First-principles data

CaAl2Si2-type BaCd2As2 (space group P-3m1) / r2SCAN / volume 27.8 Å³ per atom
Zr2NiPd3Al2 (space group P3m1) / r2SCAN / volume 16.5 Å³ per atom
CaSnTe2 (space group P4/mmm) / LDA / volume 30.2 Å³ per atom
Ag2CaGe (space group Fm-3m) / PBEsol / volume 19.2 Å³ per atom
HgIn2Te4 (space group P-42m) / r2SCAN+rVV10 / volume 35.2 Å³ per atom [experiment: HgIn2Te4 (I-4): volume = 33.81 Å³/atom (diffraction)]
SrAlAgSn2 (space group I-4m2) / PBEsol+D3(BJ) / volume 24.0 Å³ per atom
BiWAsO6 (space group Amm2) / HSE06 / volume 14.2 Å³ per atom
LaCuTa2O7Br (space group P4/mmm) / r2SCAN+U / volume 14.8 Å³ per atom
ScAgZnAl (space group F-43m) / r2SCAN / volume 16.9 Å³ per atom
Mg5Ga3 (space group I4/mcm) / r2SCAN / volume 20.1 Å³ per atom
ordered Mg0.5Cd0.5 (space group P4/mmm) / AM05 / volume 20.8 Å³ per atom [experiment: Mg0.5Cd0.5 (Pmma): volume = 21.31 Å³/atom (diffraction)]
B2Al2NAs3 (space group C2) / HISS / volume 14.5 Å³ per atom
Rb2InTiCl6 (space group P21/c) / r2SCAN+U+rVV10 / volume 29.6 Å³ per atom
C22H18N4O2S2 (space group P-1) / r2SCAN+rVV10 / volume 10.0 Å³ per atom [experiment: volume = 10.63 Å³/atom (273 K, diffraction)]
CaAg2GeS4 (space group I-42m), -1.5% uniaxial strain along [001] / PBEsol / volume 20.6 Å³ per atom
EuIr2Ge2 (space group Fmmm) / HSE06 / volume 18.5 Å³ per atom